First-principles data

| compound | symmetry | case | measured | theory | result |
|---|---|---|---|---|---|
| IrHg2 | P4/mmm | - | - | PBEsol | entropy at 298.15 K 138.54 J/(mol K) |
| stannite Cu2HgGeS4 | I-42m | - | - | r²SCAN, harmonic, at constant volume | harmonic heat capacity at 298 K by r2SCAN 182.4 J/(mol K) |
| orthorhombic HfGeSi | Cmcm | element: Ge | - | PBEsol, harmonic | ratio of the lowest phonon gap's upper edge to its lower (1 if there is no gap) by PBEsol 1; zero-point energy by PBEsol 36.6 meV per atom; vibrational entropy at 298 K by PBEsol 89.1 J/(mol K); harmonic heat capacity at 298 K by PBEsol 68.7 J/(mol K); mean frequency of Ge's vibrations by PBEsol 184 cm⁻¹; root-mean-square displacement of Ge along one axis at 298 K by PBEsol 0.074 Å |
| Ba2NiUO6 | Fm-3m | element: Ni | - | PBEsol, harmonic | ratio of the lowest phonon gap's upper edge to its lower (1 if there is no gap) by PBEsol 1.15; zero-point energy by PBEsol 49.4 meV per atom; vibrational entropy at 298 K by PBEsol 263 J/(mol K); harmonic heat capacity at 298 K by PBEsol 212 J/(mol K); mean frequency of Ni's vibrations by PBEsol 211 cm⁻¹; root-mean-square displacement of Ni along one axis at 298 K by PBEsol 0.067 Å |
| delafossite CuGaO2 | R-3m | at 20 GPa | CuGaO2 (R-3m) at ambient pressure: standard entropy = 83.3 J/(mol K) (298 K) | PBEsol | lowest optical phonon at the zone centre (negative if imaginary) 122.8 cm⁻¹; mean linear thermal expansion coefficient at 300 K 4.033 10⁻⁶/K; thermal expansion coefficient across the c axis at 300 K 6.409 10⁻⁶/K; mean Grüneisen parameter at 300 K 0.930; heat capacity at constant pressure at 300 K 73.40 J/(mol K); entropy at 298.15 K 75.36 J/(mol K) |
| B2 NiAl | Pm-3m | at a pressure of 7.5 GPa | NiAl (Pm-3m) at ambient pressure: linear thermal expansion coefficient = 14.8 10⁻⁶/K (mean up to 800 C), heat capacity = 10.984 cal/(mol K) (298 K); NiAl (cubic, Pm-3m) at ambient pressure: standard entropy = 54.1 J/(mol K) (298 K) | PET-OMAD-S (machine-learned potential) | mean linear thermal expansion coefficient at 300 K 11.63 10⁻⁶/K; mean Grüneisen parameter at 300 K 2.046; heat capacity at constant pressure at 300 K 44.82 J/(mol K); entropy at 298.15 K 48.90 J/(mol K) |
| cubic Zr4C3N | Pm-3m | - | - | PBEsol | mean linear thermal expansion coefficient at 300 K 5.774 10⁻⁶/K; mean Grüneisen parameter at 300 K 1.678; heat capacity at constant pressure at 300 K 154.08 J/(mol K); entropy at 298.15 K 135.92 J/(mol K) |
| rhombohedral Mg2Ni3Si | R-3m | - | - | PBEsol, quasi-harmonic to first order, at constant pressure, with the electrons' part, if any | heat capacity at constant pressure at 300 K by PBEsol 138.6 J/(mol K) |
| face-centered cubic Ag | - | at a pressure of 6 GPa | Ag (Fm-3m) at ambient pressure: linear thermal expansion coefficient = 19.2 10⁻⁶/K (298 K), standard entropy = 42.56 J/(mol K) (298.15 K); Ag (fcc, Fm-3m) at ambient pressure: Grüneisen parameter = 2.4 (298 K, from expansion, compressibility and heat capacity), heat capacity = 24.8 J/(mol K) | PBEsol | mean linear thermal expansion coefficient at 300 K 12.56 10⁻⁶/K; mean Grüneisen parameter at 300 K 2.300; heat capacity at constant pressure at 300 K 24.87 J/(mol K); entropy at 298.15 K 38.64 J/(mol K) |
| tetragonal Al2PAs | P-4m2 | - | - | PBEsol | lowest optical phonon at the zone centre (negative if imaginary) 83.68 cm⁻¹; mean linear thermal expansion coefficient at 300 K 3.433 10⁻⁶/K; mean Grüneisen parameter at 300 K 0.498; heat capacity at constant pressure at 300 K 85.68 J/(mol K); entropy at 298.15 K 97.76 J/(mol K) |
| cubic YP | Fm-3m | - | - | PBEsol | mean linear thermal expansion coefficient at 300 K 8.945 10⁻⁶/K; mean Grüneisen parameter at 300 K 1.425; heat capacity at constant pressure at 300 K 46.24 J/(mol K); entropy at 298.15 K 55.64 J/(mol K) |
| trigonal CdSb7As | P3m1 | - | - | a learned potential, harmonic, on a structure that the potential relaxed and DFT didn't | ratio of the lowest phonon gap's upper edge to its lower (1 if there is no gap) by a learned potential 1; zero-point energy by a learned potential 17.7 meV per atom; vibrational entropy at 298 K by a learned potential 421.2 J/(mol K) |
| tetragonal CdHgS2 | P-4m2 | - | - | PBEsol | lowest optical phonon at the zone centre (negative if imaginary) 34.14 cm⁻¹; mean Grüneisen parameter at 300 K 0.357; heat capacity at constant pressure at 300 K 93.32 J/(mol K); entropy at 298.15 K 160.12 J/(mol K) |
| orthorhombic BaB2C6 | Fmm2 | - | - | PBEsol, quasi-harmonic to first order, at constant pressure, with the electrons' part, if any | heat capacity at constant pressure at 300 K by PBEsol 103.5 J/(mol K) |
| hexagonal AcN | P6_3mc | - | - | r²SCAN, harmonic | ratio of the lowest phonon gap's upper edge to its lower by r2SCAN (1 if there is no gap) 1.61; zero-point energy by r2SCAN 41.1 meV per atom; vibrational entropy at 298 K by r2SCAN 64.2 J/(mol K) |
| NdGdB2O6 | P21/m | - | - | a learned potential, quasi-harmonic to first order, at constant pressure, on a structure that the potential relaxed and DFT didn't | heat capacity at constant pressure at 300 K by a learned potential 168 J/(mol K) |
| Na2La2Fe2Cl3 | P-3m1 | - | - | PBEsol, harmonic, at constant volume | harmonic heat capacity at 298 K by PBEsol 216.0 J/(mol K) |
| hexagonal NbC | P6_3/mmc | - | NbC (Fm-3m): Sommerfeld coefficient = 2.6 mJ/(mol K²) (low-temperature specific heat) | PBEsol with the coupling to phonons | Sommerfeld coefficient γ 1.86 mJ/(mol K²) |
| cubic Li6AuZn | Fm-3m | - | - | PBEsol, quasi-harmonic to first order, at constant pressure, with the electrons' part, if any | heat capacity at constant pressure at 300 K by PBEsol 187.2 J/(mol K) |
| cubic MgO | Fm-3m | - | linear thermal expansion coefficient = 13 10⁻⁶/K (periclase), Grüneisen parameter = 1.54 (300 K, from measured expansion), heat capacity = 37.15 J/(mol K) (periclase, 298 K), standard entropy = 26.97 J/(mol K) (298 K) | PBEsol | mean linear thermal expansion coefficient at 300 K 10.73 10⁻⁶/K; mean Grüneisen parameter at 300 K 1.571; heat capacity at constant pressure at 300 K 37.70 J/(mol K); entropy at 298.15 K 27.38 J/(mol K) |
| B1 CsCl | - | - | CsCl (Pm-3m): Grüneisen parameter = 2.04, heat capacity = 12.6 cal/(mol K) (298 K), standard entropy = 101.17 J/(mol K) (298 K); CsCl (cubic, Pm-3m): linear thermal expansion coefficient = 45 10⁻⁶/K | PBEsol | mean linear thermal expansion coefficient at 300 K 36.33 10⁻⁶/K; mean Grüneisen parameter at 300 K 1.625; heat capacity at constant pressure at 300 K 51.82 J/(mol K); entropy at 298.15 K 104.66 J/(mol K) |
| cubic perovskite CsCaF3 | - | - | - | r²SCAN, harmonic | ratio of the lowest phonon gap's upper edge to its lower (1 if there is no gap) by r2SCAN 1.07; zero-point energy by r2SCAN 35.6 meV per atom; vibrational entropy at 298 K by r2SCAN 164.5 J/(mol K) |
| cubic Ta | Im-3m | at a pressure of 8 GPa | Ta (Im-3m) at ambient pressure: linear thermal expansion coefficient = 6.5 10⁻⁶/K (at STP), Grüneisen parameter = 1.69 (at normal volume (V/V0 = 1)), heat capacity = 25 J/(mol K) (273 to 373 K), standard entropy = 41.5 J/(mol K) (298.15 K, evaluated compilation) | PET-OMAD-S (machine-learned potential) | mean linear thermal expansion coefficient at 300 K 7.139 10⁻⁶/K; mean Grüneisen parameter at 300 K 1.851; heat capacity at constant pressure at 300 K 24.51 J/(mol K); entropy at 298.15 K 41.25 J/(mol K) |
| cubic LiNi2Si | Fm-3m | element: Ni | - | r²SCAN, harmonic | ratio of the lowest phonon gap's upper edge to its lower (1 if there is no gap) by r2SCAN 1.42; zero-point energy by r2SCAN 54.5 meV per atom; vibrational entropy at 298 K by r2SCAN 87.6 J/(mol K); mean frequency of Ni's vibrations by r2SCAN 183 cm⁻¹; mean force constant of Ni by r2SCAN 132 N/m; root-mean-square displacement of Ni along one axis at 0 K by r2SCAN 0.0417 Å |